Compound & Space group & System & Theory & Remark & Result & observed \\
\hline
HfNbAg & P4/nmm, tetragonal & - & DFT-r2SCAN & - & volume-normalised absorption cross-section of a small spherical particle in water over 400–700 nm 12 μm²/μm³; volume-normalised absorption cross-section of a small spherical particle in water over 700–1350 nm 5.5 μm²/μm³ & - \\
Ti6Ir2N & C2/m, monoclinic & 193Ir Mössbauer spectroscopy & DFT-r2SCAN & - & Ir Mössbauer isomer shift with respect to iridium metal 1.99 mm/s & - \\
Pr3Si2O8Cl & C2/c, monoclinic & - & r²SCAN shifted to the HSE06 gap & - & static refractive index n(0) 1.84; electronic dielectric constant 3.38; 589 nm refractive index 1.86; static electronic birefringence 0.027; 589 nm birefringence 0.029; νd 53 & - \\
BaSb2 & P21/m, monoclinic & - & r²SCAN+SOC & The undoped crystal's own electrons and holes change the coefficient by 10 μV/K or more up to 10²⁰ per cm³ at 300 K, up to 10²⁰ at 600 K and up to 10²⁰ at 900 K, and the second set's often at heavier doping and lower temperature too. Those values, of which some even have their sign reversed, hang on the overlap, and on giving electrons and holes the same relaxation time. r2SCAN can close a real gap. HSE06 gives these bands no gap & S_undoped(300 K) with DOS scattering 21 μV/K; S_undoped(600 K) with DOS scattering 27 μV/K; S_undoped(900 K) with DOS scattering 25 μV/K & - \\
KBO2 & R-3c & at 300 K & DFT-r2SCAN & - & cutoff frequency for 50% of the phonon heat transport 55 1/cm; cutoff frequency for 90% of the phonon heat transport 144 1/cm & - \\
ordered AlAs0.75Sb0.25 & Pmm2, orthorhombic & +1% biaxial strain in the (001) plane & DFT-r2SCAN & without LO-TO splitting & ω_max(Γ) 374 1/cm & - \\
CaMn4Al8 & I4/mmm, tetragonal & - & DFT-r2SCAN & - & stiffness matrix element C11 205 GPa; stiffness matrix element C12 23.7 GPa; stiffness matrix element C13 29.1 GPa; stiffness matrix element C33 164 GPa; stiffness matrix element C44 63.7 GPa; stiffness matrix element C66 55.6 GPa & - \\
C14 Laves phase Na2Ba & P63/mmc, hexagonal & - & DFT-r2SCAN & - & Ba 5p electron count per atom (filled states) 6.0; band center ε_5p − EF of occupied Ba states -15.09 eV & - \\
Sc3Mn2RuGe3 & Amm2 & - & DFT-r2SCAN & - & unsigned quadrupole coupling constant (QCC) of Ru 32.2 MHz; highest NQR transition frequency for Ru 9.65 MHz & - \\
BaIrO3 & Cmcm, orthorhombic & - & DFT-r2SCAN & - & magnetic moment per atom 0.00 μ_B/atom & BaIrO3 (C2/m): net moment = 0.006 μB/atom (a weak ferromagnet's, saturated only at 20 T, at 5 K) \\
Sc2TeO6 & P42/mnm, tetragonal & Va_Te, in the growth that favours it most & r²SCAN with HSE06 band edges & - & formation energy E_f of the defect with charge +4 for a Fermi level at the top of the valence band 6.28 eV; formation energy E_f of the defect with charge +3 for a Fermi level at the top of the valence band 6.61 eV; formation energy E_f of the defect with charge +2 for a Fermi level at the top of the valence band 7.86 eV; formation energy E_f of the defect with charge +1 for a Fermi level at the top of the valence band 9.12 eV; formation energy E_f of the defect with charge -1 for a Fermi level at the top of the valence band 12.46 eV; formation energy E_f of the defect with charge -2 for a Fermi level at the top of the valence band 14.12 eV & - \\
Pb5C4Ge & I-4m2, tetragonal & - & DFT-r2SCAN & - & average volume per atom 21.2 Å³ per atom & - \\